Calculated properties

1. ZrGeO4 [I-4m2]: DFT-PBEsol elastic constant C33 257.9 GPa, elastic constant C44 39.72 GPa, Poisson's ratio (Hill average) 0.361, longitudinal speed of sound in a polycrystal 7.069 km/s, transverse speed of sound in a polycrystal 3.296 km/s, elastic Debye temperature 476.9 K
2. TlCuHfS3 [Cmcm], (010) surface, ending in Tl over 2 S, from the bulk band edges: hybrid DFT (HSE06) surface ionization energy 4.66 eV
3. orthorhombic ordered Cd0.5Zn0.5S0.5Se0.5 [Pmm2], ε_biax = +1.2% in the (001) plane: DFT-PBEsol calculated smallest direct gap 0.900 eV; vs expt.: Cd0.5Zn0.5S0.5Se0.5 (wurtzite, P63mc): band gap 2.45 eV (film, 300 K, optical transmission)
4. NaLi2Ge3SeS5 [P-1]: the study of doping limits (r2SCAN, against HSE06's band edges) n-type doping limit below the conduction-band bottom 0.78 eV
5. orthorhombic TiCuZnGa [Pmmm]: DFT (r2SCAN) states at the Fermi level 0.57 per eV per atom
6. orthorhombic CdZn5Te6 [Pmm2]: DFT-PBEsol volume 28.9 Å³/atom
7. orthorhombic Sc4SiCBi [Cmcm]: DFT (r2SCAN) elastic constant (C11) 173 GPa, elastic constant (C12) 35.3 GPa, elastic constant (C13) 52.8 GPa, elastic constant (C22) 187 GPa, elastic constant (C23) 36.9 GPa, elastic constant (C33) 172 GPa
8. PaPuGe2O8 [I-4m2]: DFT (r2SCAN) volume 13.7 Å³/atom
9. monoclinic MnS6Br2 [C2/m]: r2SCAN+rVV10 hole mass (normal to the ab plane) 2.0 m_e, hole mass (along b) 4.8 m_e, hole mass (along a) 8.2 m_e
10. Tl3CdMn2Cl9 [P-3m1]: r2SCAN+U+rVV10 calculated band gap 3.50 eV
11. monoclinic Ba4ErRu3O12 [Cm]: DFT (r2SCAN) net moment without 4f moments 0.00 μB per formula unit
12. double perovskite NiMnSc2O6, (111) facet, terminated by 3 O over 2 O: r2SCAN+U filled surface states above valence top 0.42 eV, empty surface states below conduction bottom 0.67 eV, tensile surface stress averaged over directions 1.7 N/m